Computed values

crystal	symmetry	method	remark	result	measured
TaIrSn	#216	hybrid DFT (HSE06)	-	calculated smallest direct gap 2.33 eV; calculated E_g (with SOC) 1.54 eV; calculated direct gap E_g,dir with spin-orbit coupling included 2.34 eV	smallest direct gap = 2.4 eV (powder, diffuse reflectance), optical gap = 2.4 eV (diffuse reflectance)
ZnAl₂GeN₄	#121	hybrid DFT (HSE06)	-	calculated smallest direct gap 4.23 eV; calculated E_g (with SOC) 4.23 eV	-
CsAcSeS	#160	hybrid DFT (HSE06)	-	calculated smallest direct gap 3.64 eV; calculated E_g (with SOC) 3.37 eV; calculated direct gap E_g,dir with spin-orbit coupling included 3.55 eV	-
HoCuW₂O₈	#13	hybrid DFT (HSE06)	4f levels left out	calculated smallest direct gap 2.28 eV; calculated E_g (with SOC) 2.04 eV; calculated direct gap E_g,dir with spin-orbit coupling included 2.23 eV	-